First-principles data

monoclinic C₄H₁₀N₁₂O₂ [Cc, monoclinic]; r2SCAN+rVV10; electrons per atom (filled shells, N 2p): 3.4; band centre from the valence band top (filled shells, N 2p): -4.79 eV
monoclinic C₁₈H₁₂N₂NiS₂ [P2₁/c, monoclinic]; r2SCAN+rVV10; field gradient Vzz (N): -6.34 ×10²¹ V/m²; field gradient's asymmetry (N): 0.09; quadrupole coupling size (N): 3.13 MHz; highest NQR line (N): 2.42 MHz; field gradient Vzz (Ni): 5.84 ×10²¹ V/m²; field gradient's asymmetry (Ni): 0.20
Ca3Ga3Si [C2/m]; r2SCAN; states at the Fermi level: 0.52 per eV per atom
tetragonal Ta₂Ge [I4/mmm, tetragonal]; HSE06; lowest optical phonon at the zone centre (negative if imaginary): 170.3 cm⁻¹
orthorhombic Fr₂TlF₃ [Cmcm, orthorhombic]; r2SCAN; rms displacement along one axis at 0 K (Fr): 0.044 Å; rms displacement along one axis at 0 K (Tl): 0.043 Å; rms displacement along one axis at 0 K (F): 0.085 Å
rhombohedral BaThO₃ [R-3, rhombohedral]; r2SCAN+rVV10; volume: 19.2 Å³ per atom; vs measured: BaThO3 (Pm-3m): volume 17.98 Å³/atom (diffraction)
triclinic Sc₄Al₃GaO₁₂ [P-1, triclinic]; PBEsol; volume: 9.4 Å³ per atom
CsAlSeS [Ama2], +0.5% uniaxial strain along [001]; r2SCAN50; calculated band gap: 6.35 eV
alpha-SnSe [Pnma, orthorhombic], lithium substituting for tin (Li_Sn), in the growth that favours it most; r2SCAN+rVV10 with HSE06 band edges; formation energy with Fermi level in mid gap: 0.34 eV
rhombohedral Cs₂PdNp₃O₁₂ [R-3m, rhombohedral]; r2SCAN; electron density of states mass: 8.8 m_e; effective density of conduction states at 300 K: 6.6e+20 per cm³; distance to the next conduction band of its spin: 0.00 eV; hole density of states mass: 23 m_e; effective density of valence states at 300 K: 2.8e+21 per cm³; distance to the next valence band of its spin: 0.00 eV
hexagonal SmPdIn [P-62m, hexagonal]; r2SCAN; volume: 22.5 Å³ per atom
NbAuAl [P63/mmc]; r2SCAN; formation energy: -0.32 eV per atom
monoclinic Li₂BaSiSTeSe₂ [Cm, monoclinic]; r2SCAN; volume: 26.1 Å³ per atom
P63/m Nb3S4(10-10) on Cmcm YGe(111); r2SCAN+rVV10; work of separation: 1.83 J/m²; shortest distance across: 2.46 Å; contact potential: -0.13 eV
rhombohedral HgPtO₂ [R-3m, rhombohedral]; r2SCAN; permittivity at 633 nm (ε1): -0.86; permittivity at 633 nm (ε2): 7.0
Sc2Rh2In [Immm]; r2SCAN (remark: metallic, and in good metals electrons carry most of the heat); bulk over shear modulus: 3.70; longitudinal sound speed: 4.80 km/s; transverse sound speed: 2.14 km/s; mean sound speed: 2.42 km/s; Debye temperature: 271 K; minimum lattice thermal conductivity: 0.72 W/(m K)